{"formula": "kesterite Cu2ZnSnSe4", "sg": "I-4", "case": "-2% uniaxial strain along [100]", "xc": "r²SCAN", "mean atomic volume [Å³/atom]": 23.0, "measured": "unstrained Cu2ZnSnSe4 (I-42m): volume 22.93 Å³/atom (diffraction)"}
{"formula": "Sr3CrP3 (strontium chromium phosphide)", "sg": "No. 64", "xc": "r2SCAN+rVV10", "mean atomic volume [Å³/atom]": 26.4}
{"formula": "SrAlH5", "sg": "Pnma", "xc": "r²SCAN", "mean atomic volume [Å³/atom]": 12.5, "measured": "SrAlH5 (Pbcm): volume 10.49 Å³/atom (diffraction)"}
{"formula": "CaPdGa3", "sg": "Cmcm", "xc": "r²SCAN", "mean atomic volume [Å³/atom]": 19.0}
{"formula": "Ag-In-Ga compound AgIn17Ga11", "sg": "No. 8", "xc": "r²SCAN", "mean atomic volume [Å³/atom]": 23.3}
{"formula": "SnPbGe3Si3", "sg": "No. 6", "case": "+2% biaxial strain in the (001) plane", "xc": "r²SCAN", "mean atomic volume [Å³/atom]": 25.7}
{"formula": "NbMoSe4 (niobium molybdenum selenide)", "sg": "No. 164", "case": "-2% uniaxial strain along [11-20]", "xc": "rev-vdW-DF2", "mean atomic volume [Å³/atom]": 21.0}
{"formula": "KSrPSe4", "sg": "No. 11", "xc": "r2SCAN+rVV10", "mean atomic volume [Å³/atom]": 29.1}
{"formula": "Hf4Ti2TlPbB10", "sg": "Pmn21", "xc": "r²SCAN", "mean atomic volume [Å³/atom]": 11.8}
{"formula": "InGaPAs", "sg": "No. 17", "xc": "PBEsol", "mean atomic volume [Å³/atom]": 24.0}
{"formula": "B1 lithium hydride", "xc": "LDA", "mean atomic volume [Å³/atom]": 7.6, "measured": "volume 8.16 Å³/atom (diffraction)"}
{"formula": "CaPtCd2", "sg": "Pnma", "xc": "r²SCAN", "mean atomic volume [Å³/atom]": 22.4}
{"formula": "Zn2Sn2As3Sb", "sg": "C2", "case": "-0.8% biaxial strain in the (001) plane", "xc": "HSE06", "mean atomic volume [Å³/atom]": 26.7}
{"formula": "Hg3MgSTe3", "sg": "No. 160", "xc": "MACE-MPA-0 (machine-learned potential)", "mean atomic volume [Å³/atom]": 34.1}
{"formula": "Pa(PO4)F2", "sg": "No. 59", "xc": "r2SCAN+rVV10", "mean atomic volume [Å³/atom]": 17.3}
{"formula": "Li-Pd-Cd compound LiPdCd2", "sg": "No. 225", "xc": "r²SCAN", "mean atomic volume [Å³/atom]": 17.0}
{"formula": "Ba-Ni-Ga compound Ba3Ni3Ga8", "sg": "No. 71", "xc": "r²SCAN", "mean atomic volume [Å³/atom]": 21.3}
{"formula": "C22H8NiO6S12", "sg": "No. 14", "case": "at 3 GPa", "xc": "LDA", "mean atomic volume [Å³/atom]": 11.5, "measured": "C22H8NiO6S12 (P21/c) at ambient pressure: volume 14.38 Å³/atom (290 K, diffraction)"}
{"formula": "Ti-Cr-Ir compound TiCrIr6", "sg": "No. 187", "xc": "r²SCAN", "mean atomic volume [Å³/atom]": 14.0}
{"formula": "Cd3CaO4 (cadmium calcium oxide)", "sg": "No. 65", "xc": "r²SCAN", "mean atomic volume [Å³/atom]": 13.3}
{"formula": "CmO2", "sg": "No. 225", "xc": "rMS-RPBEl", "mean atomic volume [Å³/atom]": 13.2}
{"formula": "RbMgMnBr5 (rubidium magnesium manganese bromide)", "sg": "No. 15", "xc": "r2SCAN+U+rVV10", "mean atomic volume [Å³/atom]": 31.6}
{"formula": "YCoTeO6", "sg": "No. 163", "xc": "r2SCAN+U", "mean atomic volume [Å³/atom]": 11.8}
{"formula": "Sc2TaSn2N2 (scandium tantalum tin nitride)", "sg": "No. 187", "xc": "r²SCAN", "mean atomic volume [Å³/atom]": 15.9}